First-principles data

According to MACE-MPA-0 (machine-learned potential), Ag₃AsS₃Te [No. 160] has an atomic volume of 33.8 Å³/atom. At the PBEsol level, Ga₂AlNAs₂ [No. 164] shows an atomic volume of 15.4 Å³/atom. According to r2SCAN+rVV10, AgPaCl₆ [No. 12] has an atomic volume of 27.4 Å³/atom. At the r2SCAN+rVV10 level, CsCeZnTe3 [Cmcm] shows an atomic volume of 37.6 Å³/atom. According to r2SCAN+rVV10, Sn₄S₅ [No. 87] has an atomic volume of 24.0 Å³/atom. According to r2SCAN, PtCu₃Au₄ [No. 12] has an atomic volume of 15.2 Å³/atom. At the r2SCAN level, LaYRu₄ [No. 160] shows an atomic volume of 18.4 Å³/atom. According to EAM (force field), Ta₃Mo₅ [No. 44] has an atomic volume of 16.4 Å³/atom. According to r2SCAN, Sr₂P₄O₁₂·6H₂O [No. 2] has an atomic volume of 10.5 Å³/atom. Experiment gives it a volume of 10.60 Å³/atom (diffraction). According to r2SCAN+rVV10, TbScSb [No. 129] has an atomic volume of 25.4 Å³/atom. At the MACE-MPA-0 (machine-learned potential) level, CaTiO3 [R3c] shows an atomic volume of 11.7 Å³/atom. In experiments on CaTiO3 (Pnma), the volume is 11.18 Å³/atom (298 K, diffraction). According to r2SCAN, Cs₂SbF₅ [No. 63] has an atomic volume of 21.3 Å³/atom. At the r2SCAN level, Ti5V2MnFe16Si8 [I4/mmm] shows an atomic volume of 11.1 Å³/atom. According to r2SCAN, Sr2MnN3 [Cmce] has an atomic volume of 15.5 Å³/atom. At the r2SCAN level, SrAuGe [No. 187] shows an atomic volume of 25.3 Å³/atom. According to r2SCAN, PbHfSiO₅ [No. 15] (-0.75% (100) biaxial strain) has an atomic volume of 13.4 Å³/atom. According to PET-OMat-S+D3(BJ) (machine-learned potential), zinc-blende BeS [No. 216] has an atomic volume of 14.0 Å³/atom. At the r2SCAN level, CrGeO4 [Cmmm] shows an atomic volume of 9.4 Å³/atom. At the PET-MAD-S 1.6 (machine-learned potential) level, wurtzite ZnO [No. 186] shows an atomic volume of 11.8 Å³/atom. In the lab, it shows a volume of 11.80 Å³/atom (diffraction). At the PBEsol level, NiCo₂Al₃ [No. 139] shows an atomic volume of 11.4 Å³/atom. At the r2SCAN level, BaBiO(AsO₄) [No. 2] shows an atomic volume of 17.3 Å³/atom. According to PET-OMat-S (machine-learned potential), Li₃ScAs₂ [No. 164] has an atomic volume of 16.1 Å³/atom. At the r2SCAN level, CoRh₆Pt₂ [No. 12] shows an atomic volume of 13.9 Å³/atom. According to optPBE-vdW, Al₂In₂N₂PAs [No. 8] has an atomic volume of 18.7 Å³/atom. According to MS1, ZrAs [No. 160] has an atomic volume of 20.3 Å³/atom. Experiment gives ZrAs (P63/mmc) a volume of 20.16 Å³/atom (diffraction). At the r2SCAN level, GaAl₅SbAs₅ [No. 156] shows an atomic volume of 23.9 Å³/atom. According to HSE06, Ca₂LaLu [No. 99] has an atomic volume of 39.2 Å³/atom. According to r2SCAN+U, Bi₂ZnVO₆ [No. 8] has an atomic volume of 13.5 Å³/atom. According to r2SCAN+rVV10, AuInSe2 [I-42m] has an atomic volume of 27.7 Å³/atom. At the PBEsol level, ordered Y₂Hf₀.₅Zr₀.₅Zn₃ [No. 12] shows an atomic volume of 20.2 Å³/atom. According to r2SCANh, YbCd6 [I23] has an atomic volume of 22.7 Å³/atom. Experiment gives YbCd6 (I23) a volume of 22.76 Å³/atom (diffraction). At the r2SCAN+rVV10 level, AgZnInSe₃ [No. 122] shows an atomic volume of 25.7 Å³/atom.